Simulation summary

| Formula | Space group | Case | Theory | Remark | Result | measured |
|---|---|---|---|---|---|---|
| BaBiO(BO₃) | Pnma | - | DFT-r2SCAN | - | NN B–O separation 1.37 Å; NN Bi–O separation 2.00 Å; NN Ba–O separation 2.70 Å | - |
| SrSn₃S₄ | Pm | In_{Sn}, 1b (0.72, 0.5, 0.24) | r2SCAN+rVV10 with HSE06 band edges | further charges may be stable | (+1/−1) charge transition level above the VBM 0.10 eV; (+1/−1) charge transition level below the CBM 0.98 eV | - |
| C₈H₁₄Cl₄O₅Sn₂ | P1̄ | - | r2SCAN+rVV10 | - | energy above the hull (EAH) 265 meV/atom; cohesive energy (E_coh) 4.15 eV/atom; theoretical density 2.31 g/cm3; formation enthalpy with spin-orbit coupling -0.491 eV/atom | - |
| MoNiPt6 | P4/mmm | - | DFT-r2SCAN | - | single-crystal elastic constant C11 362 GPa; single-crystal elastic constant C12 208 GPa; single-crystal elastic constant C13 209 GPa; single-crystal elastic constant C33 338 GPa; single-crystal elastic constant C44 123 GPa; single-crystal elastic constant C66 122 GPa | - |
| W2GaC | R3m | - | DFT-PBEsol | - | bulk modulus 217 GPa | - |
| GaIn₃N₂Sb₂ | Pm | - | rev-vdW-DF2 | - | density of states within about 0.2 eV of the Fermi energy 0.298 states/eV per atom | - |
| C2/m Zn2V2O7(021) on Fd-3m Si(110) | - | - | r2SCAN+rVV10 with HSE06 band edges | - | VBO (Zn₂V₂O₇ − Si) -2.49 eV; CBO (Zn₂V₂O₇ − Si) -0.155 eV | - |
| Sr₃US₆ | R3̄c | - | r2SCAN+rVV10 shifted to the HSE06 gap | - | ordinary index no at 589 nm (E ⊥ c) 2.67; refractive index at 589 nm for light polarized along c 2.54 | - |
| Bi₂O(PO₄) | C2/c | - | DFT-r2SCAN | - | vibrational free energy at 50 K 70 meV/atom; vibrational free energy at 100 K 66 meV/atom; vibrational free energy at 200 K 52 meV/atom; vibrational free energy at 298 K 30 meV/atom; vibrational free energy at 600 K -73 meV/atom; vibrational free energy at 1000 K -263 meV/atom | - |
| ScPS | P4/nmm | - | DFT-r2SCAN | - | width of the hyperbolic frequency range 1.19 eV; mean interband ε″ (800–2500 nm) 2.8 | - |
| melt-quenched amorphous 88.3ZnO-11.7Ga₂O₃ (mol%) | - | - | r2SCAN+rVV10 | a learned potential made the glass | mass per unit volume 5.33 g/cm3 | - |
| Al_(Ge,Si) at the NiSi₀.₅Ge₀.₅(010)/Si₀.₅Ge₀.₅(001) interface | - | impurity sheet density 1.62×10¹⁴ cm⁻² | DFT-HSE06 | an idealized interface; the same calculation in r2SCAN failed its lab check | segregation energy E_seg from the Si₀.₅Ge₀.₅ interior -1.54 eV; segregation energy E_seg from the NiSi₀.₅Ge₀.₅ interior 0.00 eV; partitioning energy (bulk NiSi₀.₅Ge₀.₅ minus bulk Si₀.₅Ge₀.₅) -1.54 eV; change in the conduction-band Schottky barrier with dopant segregation (doped − undoped) 0.03 eV | - |
| Ba₂RhGa₇ | P4̄m2 | - | DFT-r2SCAN | - | unscreened intraband plasma energy 3.76 eV; minimum unscreened ħω_p over polarizations 2.68 eV; lowest plasmon excitation energy 11.93 eV; −Re(ε)/Im(ε) at a wavelength of 633 nm 0.39; total solar absorptance of an opaque surface 39 %; visible light transmittance of a 10 nm film 23 % | - |
| HfTi₆Mn₂ | C2/m | - | DFT-r2SCAN | - | unscreened intraband plasma energy 2.99 eV; minimum unscreened ħω_p over polarizations 1.96 eV; lowest plasmon excitation energy 9.46 eV; total solar absorptance of an opaque surface 43 %; visible light transmittance of a 10 nm film 16 %; width of the hyperbolic frequency range 0.00 eV | - |
| YRu₂Al₂B | P4/mmm | - | DFT-r2SCAN | - | Bader volume averaged over Y sites 15.8 Å^3; Bader volume averaged over Ru sites 22.7 Å^3; Bader volume averaged over Al sites 12.2 Å^3; Bader volume averaged over B sites 9.2 Å^3 | - |
| SrAg₂PbCl₆ | R3̄ | [11̄00] axis strained uniaxially by +0.75% | DFT-HSE06 | doubtful: the k-points may have missed a band edge, or a crossing of bands | calculated energy band gap 4.63 eV | - |
| Y₂Sc₄Te₉ | P3̄c1 | - | r2SCAN+rVV10 | - | energy above the hull (EAH) 52 meV/atom; cohesive energy (E_coh) 4.68 eV/atom; theoretical density 5.24 g/cm3; formation enthalpy with spin-orbit coupling -1.462 eV/atom | - |
| NbV₂ | Fd3̄m | - | r2SCAN+rVV10 | - | maximum local magnetic moment 0.03 μB; magnitude of the spin polarisation of the Fermi-level density of states 12 % | - |
| V₅WAl₂ | P4̄m2 | - | DFT-r2SCAN | - | magnetic moment 0.00 μB per atom | - |
| Sm₂Cu₃O₆ | C2/m | - | r2SCAN+U | - | modulus of elasticity in shear 63 GPa; modulus of elasticity in tension 167 GPa | - |
| C₈H₁₆Ag₂N₈Pt | P1̄ | - | r2SCAN+rVV10 | - | nitrogen 2p occupation number per atom 3.8; centre of gravity of the occupied N 2p states with respect to the top of the valence band -5.47 eV; hydrogen 1s occupation number per atom 0.6; centre of gravity of the occupied H 1s states with respect to the top of the valence band -7.09 eV | - |
| HfNbAs | Pnma | - | DFT-r2SCAN | - | real part of the dielectric constant at a wavelength of 633 nm 5.0; ε2 at 633 nm 23 | - |
| TaC2O6 | Imma | - | r2SCAN+rVV10 | - | formation energy per atom -1.97 eV/atom | - |
| ZnIn2SnO6 | R3 | - | DFT-r2SCAN | - | electron effective mass m* 0.21 mₑ | - |
| Tl5Ag3(P2S6)2 | C2/c | - | r2SCAN+rVV10 | - | energy above the hull (EAH) 0.0 meV/atom; cohesive energy (E_coh) 3.44 eV/atom; theoretical density 5.37 g/cm3; formation enthalpy with spin-orbit coupling -0.387 eV/atom | - |
| CSi5 | R32 | -0.5% biaxial strain in the (0001) plane | PBEsol0 | - | calculated energy band gap 1.43 eV | - |
| ZnCoF₄ | P2₁/c | - | r2SCAN+U | - | single-axis rms displacement u_rms (Zn, 298 K) 0.085 Å; single-axis rms displacement u_rms (Co, 298 K) 0.081 Å; single-axis rms displacement u_rms (F, 298 K) 0.107 Å | - |
| titanium trialuminide (TiAl₃) | Pmmm | - | BEEF-vdW | - | density of states within about 0.2 eV of the Fermi energy 0.550 states/eV per atom | - |
| orthorhombic copper metagermanate | Pmma | under biaxial strain of +1% in the (001) plane | rVV10 | not the ground state | atomic volume 12.5 Å³ per atom | unstrained CuGeO3 (Pmma): volume 11.95 Å³/atom (diffraction) |
| MgCN2 | R-3m | Si on N's site, in the growth that favours it most | r2SCAN with HSE06 band edges | further charges may be stable | formation energy with the Fermi level at midgap 7.77 eV | - |
| In₄S₃ | C2/m | temperature: 600, bands: hse06, carriers: holes, doping: 19 | r2SCAN's bands fitted to HSE06's (with spin-orbit coupling) | - | band gap used in the calculation (HSE06 with spin-orbit coupling) 1.03 eV | - |
| MnNiCu₂ | P4/mmm | - | DFT-r2SCAN | - | CIELAB lightness L* 82; redness (a*) 0.00; b* value 0.00; C*ab 0.00 | - |